First-principles data

1. triclinic InGaS3 in P1: hybrid DFT (HSE06) theoretical band gap 1.63 eV [experimental value: InGaS3 (P61): band gap = 2.73 eV (imaging spectroscopic ellipsometry)]
2. SrCaAuAs in F-43m: MS2 theoretical band gap 0.48 eV
3. tetragonal Zn3BeTe4 in I-42m: GW (G0W0@r²SCAN) theoretical band gap 3.10 eV
4. tetragonal Bi3S3O2 in I4/mmm: HSE06+D3(BJ) theoretical band gap 0.73 eV
5. Sr2TmSbO6 in P21/c: hybrid DFT (HSE06) (remark: 4f levels left out) theoretical band gap 5.69 eV
6. tetragonal Zn2PbSe4 in I-42m: ωB97X (remark: doubtful) theoretical band gap 5.21 eV
7. GdErO2Br2 in P4mm: hybrid DFT (HSE06) (remark: 4f levels left out) theoretical band gap 5.50 eV
8. monoclinic CsSnFBr2 in P2_1/m: DFT-LDA theoretical band gap 2.59 eV